Simulation summary

r²SCAN predicts that Gd2S3 (Pnma) has a crystallographic density Dx of 6.12 g cm⁻³, a ΔE vs. competing phases of -39 meV/atom and a cohesive energy of 5.74 eV per atom. Experiment gives it a density of 6.15 g/cm³ (orthorhombic).
PBEsol, at 300 K with vibrations predicts that CuS (F-43m) has a PBEsol volume at room temperature including vibrational effects of 16.94 Å3/atom. In the lab, CuS (P63/mmc) shows a volume of 16.97 Å³/atom (diffraction).
LDA gives Ba2FeNbO6 (P4/mmm) (remark: not the ground state) a DOS near EF (about ±0.4 eV) of 0.234 states/eV per atom, a spin polarization near the Fermi level of -36.03 % and a maximum local spin moment of 3.038 μB.
PBE gives zinc-blende gallium antimonide (F-43m) (-2% biaxial strain in the (001) plane) an energy difference ΔE with respect to the unstrained lattice of 6.064 meV/atom and a mean in-plane stress σ∥ (positive = tensile) of -1.671 GPa.